First-principles data

With r²SCAN+D4, we obtain for Ac2SeS2 (Pnma, orthorhombic) a cell volume per atom of 28 Å^3/atom.
With r²SCAN, we obtain for hcp silver (remark: doubtful) a mean nearest-neighbour distance of 2.890 angstrom.
With r²SCAN, we obtain for Li2CuO2 (C2/m) a crystallographic density D_x of 3.96 g/cc and a decomposition energy (negative if stable) of 31 meV/atom. In the lab, Li2CuO2 (Immm) shows a density of 3.68 g/cm³ (single crystal, X-ray diffraction).
Calculations on HgCd(SeCN)4 (I-4) with r²SCAN yield a clamped-ion dielectric permittivity ε(∞) of 3.58, a frequency of the lowest Γ-point optical mode of 35 cm⁻¹ and a highest Γ-point phonon frequency including LO–TO splitting of 2197 cm⁻¹.
With r²SCAN, we obtain for Cu3Te2 (P4mm) a crystallographic density D_x of 7.55 g/cc, a decomposition energy (negative if stable) of 36 meV/atom, a crystal binding energy relative to isolated atoms of 3.29 eV per atom and a density of states at the Fermi level of 0.36 per eV per atom.
With GGA-PBEsol, we obtain for ordered LaSb0.5P0.5 (P4/mmm, tetragonal) a shear sound speed (polycrystalline) of 2.509 km/s and an elastic Debye temperature θ_D of 266.5 K.
Calculations on VCr2O5 (C2/c, monoclinic) with r²SCAN yield a crystallographic density D_x of 4.92 g/cc, a decomposition energy (negative if stable) of 34 meV/atom and a crystal binding energy relative to isolated atoms of 5.70 eV per atom.
With r²SCAN+U, we obtain for MnRaO2 (P2_1/c, monoclinic) an enthalpy of formation of -2.3 eV per atom.
With GGA-PBE, we obtain for NiZr6Sb2 (P-62m, hexagonal) an enthalpy of formation of -0.6 eV per atom.
With GGA-PBEsol, we obtain for Ti2CN (P4/mmm, tetragonal) an elastic modulus C13 of 126.6 GPa, an elastic modulus C33 of 596.6 GPa, an elastic modulus C44 of 199.4 GPa, a Poisson's ratio (Hill) of 0.200, a polycrystalline longitudinal sound velocity of 10.39 km/s and a shear sound speed (polycrystalline) of 6.362 km/s. In the lab, Ti2CN (alloy, Fm-3m) shows a Poisson's ratio of 0.17 (sound velocity).
With r²SCAN, we obtain for InLiCs (I-42m, tetragonal) a net magnetic moment μ of 0.0 Bohr magnetons per atom.
With GGA-PBEsol, we obtain for TaTiMo (P3m1) a bulk modulus K of 194 GPa.